Simulation summary

Within r²SCAN, K2SeSnTe (space group P2_1/m) is found to have an a of 9.205 Å, a b lattice parameter of 4.481 Å, a unit-cell parameter c of 9.789 Å, a mass per unit volume of 3.398 g/cc, a mean distance to the closest neighbouring atom of 2.943 Å and a lattice parameter β (conventional cell) of 102.4 degrees. MnOsSi4 (space group P4/mmm) was studied in r²SCAN, where its a equals 2.836 Å, its unit-cell parameter c equals 10.24 Å, its mass per unit volume equals 7.207 g/cc and its mean distance to the closest neighbouring atom equals 2.373 Å. HfSnO4 (space group I-4m2) (+1.6% biaxial strain in the (110) plane) was studied in r²SCAN, where its a equals 3.953 Å, its unit-cell parameter c equals 10.75 Å, its mass per unit volume equals 7.144 g/cc, its mean distance to the closest neighbouring atom equals 2.052 Å, its shortest bond length from Hf to its first coordination sphere equals 2.055 Å and its longest Hf bond length in the first coordination shell equals 2.147 Å. Within r²SCAN, La2Mg (space group I4/mmm) is found to have an a of 4.021 Å, a unit-cell parameter c of 12.35 Å, a mass per unit volume of 5.026 g/cc, a mean distance to the closest neighbouring atom of 3.429 Å, a shortest bond length from Mg to its first coordination sphere of 3.429 Å and a longest Mg bond length in the first coordination shell of 3.429 Å. Co4MnNb (space group F-43m) was studied in r²SCAN, where its a equals 6.671 Å, its mass per unit volume equals 8.581 g/cc and its mean distance to the closest neighbouring atom equals 2.487 Å. Au2Cs3I (space group Immm) (-2% uniaxial strain along [001]) was studied in HSE06, where its a equals 5.423 Å, its b lattice parameter equals 7.624 Å, its unit-cell parameter c equals 15.78 Å, its mass per unit volume equals 4.679 g/cc, its mean distance to the closest neighbouring atom equals 3.739 Å and its shortest bond length from Cs to its first coordination sphere equals 3.715 Å. Experiment gives I (Cmce) a = 4.78, c = 9.77 Å (on the paper's own axes). Within HSE06+D3, orthorhombic I (space group Cmce) is found to have an a of 7.130 Å, a b lattice parameter of 4.528 Å and a unit-cell parameter c of 9.640 Å. Sc3C2 (space group P-3m1) was studied in r²SCAN, where its a equals 3.366 Å and its unit-cell parameter c equals 8.484 Å. In the lab, In2O3 (Ia-3) shows a = 10.117 Å (C-rare earth, 298 K). Within r2SCAN+rVV10, c-In2O3 is found to have an a of 10.129 Å. Experimentally, HfRh3 (Pm-3m) has a = 3.916 Å (Cu3Au type). Within MS2, HfRh3 (space group Pm-3m) is found to have an a of 3.893 Å. N substituting for O (next to 2 Hf and 1 Ti) in HfTiO4 (space group P-421m) (1 in 16) was studied in r²SCAN, where its a equals 4.730 Å, its unit-cell parameter c equals 6.191 Å, its doped-site bond distance d_avg, averaged over the 3 nearest neighbours equals 2.089 Å and its change in cell volume per atom equals 1.119 %. Within r²SCAN, AlInNSb (space group P3m1) is found to have an a of 3.914 Å, a unit-cell parameter c of 6.521 Å, a mass per unit volume of 5.327 g/cc and a mean distance to the closest neighbouring atom of 2.158 Å. CoPt2Cu3 (space group Pmmm) (+1.5% biaxial strain in the (001) plane) was studied in GGA-PBEsol, where its a equals 2.716 Å, its b lattice parameter equals 3.616 Å, its unit-cell parameter c equals 7.814 Å, its mass per unit volume equals 13.84 g/cc, its mean distance to the closest neighbouring atom equals 2.546 Å and its shortest bond length from Cu to its first coordination sphere equals 2.479 Å. As measured, AgInS2 (I-42d) has a = 5.828, c = 11.19 Å (chalcopyrite, L.T., 298 K). Within rVV10, chalcopyrite AgInS2 (space group I-42d) is found to have an a of 5.957 Å and a unit-cell parameter c of 11.467 Å. Al3HfPd4 (space group R-3m) was studied in r²SCAN, where its a equals 4.413 Å, its unit-cell parameter c equals 21.72 Å, its mass per unit volume equals 9.316 g/cc, its mean distance to the closest neighbouring atom equals 2.636 Å, its shortest bond length from Hf to its first coordination sphere equals 2.751 Å and its longest Hf bond length in the first coordination shell equals 2.768 Å. Cd5Mg2STe6 (space group Cm) was studied in GGA-PBEsol, where its a equals 32.26 Å, its b lattice parameter equals 4.513 Å and its unit-cell parameter c equals 6.338 Å. As measured, GeS2 (P21/c) has a = 6.695, b = 16.037, c = 11.423 Å (monoclinic layered, single crystal, 300 K, single-crystal X-ray diffraction, on the paper's own axes). Within r²SCAN, β-GeS2 is found to have an a of 6.786 Å, a b lattice parameter of 16.305 Å, a unit-cell parameter c of 12.121 Å and a ∠(a, c) of 91.03 degrees. Within r²SCAN, Be2Cd2S3Se (space group R3m) (-0.5% uniaxial strain along [1-100]) is found to have an a of 3.807 Å, a unit-cell parameter c of 38.73 Å, a mass per unit volume of 4.269 g/cc, a mean distance to the closest neighbouring atom of 2.285 Å, a shortest bond length from Se to its first coordination sphere of 2.210 Å and a longest Se bond length in the first coordination shell of 2.319 Å. As measured, Lu (P63/mmc) has a = 3.505, c = 5.549 Å (hcp, 297 K). Within HSE06, Lu (space group P6_3/mmc) is found to have an a of 3.527 Å and a unit-cell parameter c of 5.677 Å. In experiments on NaBF4 (Cmcm), a = 6.842, b = 6.272, c = 6.795 Å (293 K, synchrotron powder XRD, on the paper's own axes). In experiments on unstrained NaBF4 (orthorhombic, Cmcm), the density is 2.47 g/cm³ (293 K). ferruccite (NaBF4) (space group Cmcm) (-1.2% uniaxial strain along [001]) was studied in GGA-PBEsol, where its a equals 6.829 Å, its b lattice parameter equals 6.194 Å, its unit-cell parameter c equals 6.752 Å, its mass per unit volume equals 2.553 g/cc, its mean distance to the closest neighbouring atom equals 1.553 Å and its shortest bond length from Na to its first coordination sphere equals 2.270 Å. Within r²SCAN, NiSbSn (space group R-3m) (-1.5% biaxial strain in the (0001) plane) is found to have an a of 4.454 Å, a unit-cell parameter c of 21.78 Å, a mass per unit volume of 7.965 g/cc, a mean distance to the closest neighbouring atom of 2.696 Å, a shortest bond length from Sn to its first coordination sphere of 2.688 Å and a longest Sn bond length in the first coordination shell of 3.136 Å. At2CLu2 (space group P-3m1) was studied in r2SCAN+D3(BJ), where its a equals 3.819 Å, its unit-cell parameter c equals 10.57 Å, its mass per unit volume equals 9.728 g/cc, its mean distance to the closest neighbouring atom equals 2.770 Å and its average nearest-neighbor distance around Lu (CN = 3) equals 2.532 Å. BaCa2Sn (space group Cmcm) was studied in r²SCAN, where its a equals 5.169 Å, its b lattice parameter equals 13.58 Å, its unit-cell parameter c equals 9.122 Å, its mass per unit volume equals 3.487 g/cc, its mean distance to the closest neighbouring atom equals 3.384 Å and its shortest bond length from Ca to its first coordination sphere equals 3.253 Å. As measured, Ca3OSi (Pnma) has a = 6.666, b = 9.426, c = 6.676 Å (diffraction, on the paper's own axes). Within HSE06, orthorhombic inverse perovskite Ca3OSi (space group Pnma) (-0.5% biaxial strain in the (010) plane) is found to have an a of 6.622 Å, a b lattice parameter of 9.441 Å, a unit-cell parameter c of 6.641 Å, a mass per unit volume of 2.629 g/cc, a mean distance to the closest neighbouring atom of 2.506 Å and a shortest bond length from O to its first coordination sphere of 2.353 Å.